orthorhombic PbTe in Cmcm; r2SCAN + spin-orbit coupling; spin-splitting energy ΔE (VB): 0.00 meV; coefficient α of the SOC-induced valence-band spin splitting: 0.00 eV Å; conduction-band spin splitting Δ_c: 0.00 meV; SOC-induced spin-splitting parameter α (conduction band): 0.00 eV Å
orthorhombic TlTaS₃ in Pnma, tungsten substitutional on tantalum; r2SCAN with HSE06 band edges; FWHM at room temperature of the luminescence from hole capture by a centre of charge 0: 0.33 eV
orthorhombic Y₂Ir₅Zn₅ in Pmmm; r2SCAN; maximum ρλ over the transport axes: 25.9 ×10⁻¹⁶ Ω m²
trigonal CaTlO₆I in P312; PBEsol; lowest ω_opt(Γ) (< 0 if imaginary): 51.25 cm^-1; one-third of the trace of the high-frequency dielectric tensor: 4.037; orientationally averaged refractive index in the long-wavelength limit: 2.009
tetragonal Ba₄TiP₄ in P4₂/nmc; r2SCAN+rVV10; volume: 32 Å³ per atom [observed: Ba4TiP4 (P-43n): volume = 31.70 Å³/atom (diffraction)]
tetragonal Ca₂RhIn₈ in P4/mmm; r2SCAN; bulk elastic modulus: 55 GPa
triclinic CaVP₂O₇ in P1̄; HSE06; electronic contribution to the dielectric constant: 2.85; index of refraction (n): 1.69; double refraction: 0.020; below-gap reflectance: 0.065; electronic contribution to the polarizability: 11.7 Å³ per formula unit
tetragonal CaMg₁₄Hf in P4/mmm; r2SCAN; ħω_p: 4.08 eV; v_F,rms: 5.55 ×10⁵ m/s; ρ·λ: 18.0 ×10⁻¹⁶ Ω m²; ħω_p,min: 4.04 eV; plasma frequency along the direction where it is highest: 4.10 eV; ρ_0λ along the best axis: 17.9 ×10⁻¹⁶ Ω m²
Sc2MgAg2Au2In in P-4m2; r2SCAN; number of electrons in occupied 3d states per Sc atom: 2.0; centroid of the occupied Sc 3d PDOS (E_F = 0): -2.15 eV; number of electrons in occupied 4d states per Ag atom: 9.8; centroid of the occupied Ag 4d PDOS (E_F = 0): -5.39 eV; number of electrons in occupied 5d states per Au atom: 9.6; centroid of the occupied Au 5d PDOS (E_F = 0): -5.08 eV
orthorhombic FeCoP in Pnma; r2SCAN; rms displacement of Fe along the a axis at 298 K: 0.069 Å; Fe rms displacement from equilibrium along b, ⟨u_b²⟩^(1/2), at 298 K: 0.067 Å; rms displacement of Fe along c at 298 K: 0.065 Å; rms displacement of Co along the a axis at 298 K: 0.059 Å; Co rms displacement from equilibrium along b, ⟨u_b²⟩^(1/2), at 298 K: 0.056 Å; rms displacement of Co along c at 298 K: 0.057 Å
GdHBr2 in P63/mmc; r2SCAN+rVV10; Θ_CW: -18 K
CH3NH3AsO2·H2O in P21, electrons; r2SCAN + spin-orbit coupling; Seebeck coefficient S at room temperature and doping concentration 1e+18 cm⁻³: -638 uV/K; Seebeck coefficient S at room temperature and doping concentration 1e+19 cm⁻³: -440 uV/K; Seebeck coefficient S at room temperature and doping concentration 1e+20 cm⁻³: -246 uV/K; Seebeck coefficient S at room temperature and doping concentration 1e+21 cm⁻³: -69 uV/K
1T-TiS2 in P-3m1; r2SCAN (remark: doubtful: the gap is so narrow that the bands may be crossed or inverted); computed band-gap energy: 0.1 eV [observed: band gap = 0.3 eV (CdI2 type, single crystal)]
orthorhombic FrAgZrSe₃ in Cmcm; r2SCAN+rVV10; energy above the convex hull: 12 meV atom⁻¹; density: 6.43 g/cm^3; formation energy E_f calculated with spin–orbit coupling (SOC): -1.235 eV atom⁻¹
Pd5Zn2Al in I4/mmm; r2SCAN; Pd 4d PDOS at E_F (states/eV/Pd atom): 0.23; Zn 3d PDOS at E_F (states/eV/Zn atom): 0.010; Al 3p PDOS at E_F (states/eV/Al atom): 0.40
Li4DyTm3S8 in R-3m; r2SCAN; avg. Bader charge (Li): 0.91 e; avg. Bader charge (Dy): 1.94 e; avg. Bader charge (Tm): 1.97 e; avg. Bader charge (S): -1.44 e
a-Ta₁₉.₂Ba₇.₅Si₅.₉O₆₇.₄; r2SCAN+rVV10 (remark: a learned potential made the glass; this method failed its lab check; its conductivities tend to be low); κ at room temperature in the Allen-Feldman model: 0.554 W/(m K); thermal diffusivity D at room temperature: 0.275 mm²/s
rhombohedral NaTl₂AsI₆ in R3; r2SCAN+rVV10; energy above the convex hull: 60 meV atom⁻¹; cohesive energy (E_coh): 2.37 eV atom⁻¹; density: 5.47 g/cm^3; formation energy E_f calculated with spin–orbit coupling (SOC): -0.567 eV atom⁻¹
orthorhombic La₇Pt₂Ag₂ in Imm2; r2SCAN; computed band-gap energy: 0.0 eV
triclinic Na₅LiCo₂(CO₃)₂(PO₄)₂ in P1; HSE06; computed band-gap energy: 4.7 eV
Ti₆GaN, film, in (112̄0) orientation,, about 12 Å thick (on the ordered crystal's own axes), with Zr for the outermost Ti; PBEsol; mean nearest-neighbour distance: 2.134 Å; thickness between the outermost atoms: 10.85 Å; shortest interatomic distance between a substituted site and the remainder of the film: 2.101 Å
karrooite (MgTi₂O₅); r2SCAN; frequency of the highest phonon mode: 904 cm^-1; highest zone-center longitudinal optical phonon frequency: 904 cm^-1; mean phonon frequency: 400 cm^-1; Debye temperature θ_D from the average phonon frequency: 766 K; widest gap in the phonon density of states: 0 cm^-1; energy of zero-point lattice vibrations: 74.3 meV atom⁻¹
amorphous Zn56Ga26Sn18 oxide; r2SCAN+rVV10 (remark: a learned potential made the glass); Cahill-Watson-Pohl minimum thermal conductivity at room temperature: 0.99 W/(m K); high-temperature limit of the Cahill-Pohl minimum thermal conductivity: 1.1 W/(m K); P-wave velocity V_P: 5.24 km s⁻¹; shear wave speed: 2.64 km s⁻¹
Rh2Zn3 in P4/m; r2SCAN; D(E_F): 0.22 per eV per atom
InAlP2 in I-42d, on the r2SCAN structure; DD-r2SCANH with spin-orbit coupling; computed band-gap energy: 2.5 eV [observed: Al0.5In0.5P (alloy, F-43m): smallest direct gap = 2.61 eV (film, 6e+17 carriers per cm³, p-type cladding layer in laser structure, photoreflectance)]
orthorhombic Ca₃Pt₂Sn₇ in Cmmm; r2SCAN; avg. Bader charge (Ca): 1.41 e; avg. Bader charge (Pt): -1.46 e; avg. Bader charge (Sn): -0.19 e
tetragonal Ge₂Mg₃ZnO₆ in P4mm; HSE06 (remark: doubtful: it includes the strain energy of another functional's geometry); heat of formation: -1.7 eV atom⁻¹
(0 0 1)-oriented triclinic NaMo₆Cl₁₃ surface in P1̄, Na termination above Cl, from the bulk band edges; HSE06; valence band maximum below the vacuum level: 6.4 eV
triclinic MgCrV(PO₄)₂F₂ in P1; r2SCAN + spin-orbit coupling; spin magnetization μ₀M: 0.34 T
tetragonal YSi₂(101)/triclinic HfZrO₄(110) [baddeleyite (110)] interface; r2SCAN+rVV10 with HSE06 band edges (remark: this method failed a lab check: a barrier's change between two metals on one substrate); Schottky barrier height for electrons: 1.11 eV; Schottky barrier height for holes: 4.25 eV
triclinic MgMo₂O₂(PO₄)₂ in P1̄, at 300 K; r2SCAN+U; cubic-to-harmonic force ratio in percent at classical thermal displacements: 13; Γ_4ph as a percentage of Γ_total for heat-carrying phonons: 14; percentage contribution of tunneling to thermal conductivity: 6
trigonal Cs₃Ag₂MgBr₉ in P3̄m1; r2SCAN+rVV10; Mg–Br nearest-neighbor distance: 2.66 Å; Ag–Br nearest-neighbor distance: 2.67 Å; Cs–Br nearest-neighbor distance: 3.78 Å